First-principles data

Formula  Symmetry  Method  Cell volume per atom [Å³ per atom]  observed
CaBi2Se4  R-3m  HSE06+D3  26.8  -
Sc5GaSb3  Pnma  r2SCAN  22.9  -
Lu5InWO12  P1  r2SCAN  12.7  -
vysotskite (PdS)  P42/m  HSE06  17.2  volume = 17.07 Å³/atom (diffraction)